DFT results

r2SCAN+rVV10 predicts that Ga2Ti2TaNbO12 in Cmm2, no. 35 has a V/N of 10.6 Å³ per atom.

r2SCAN predicts that CuSO4·3H2O in Cc has a V/N of 8.8 Å³ per atom. As measured, it has a volume of 8.85 Å³/atom (diffraction).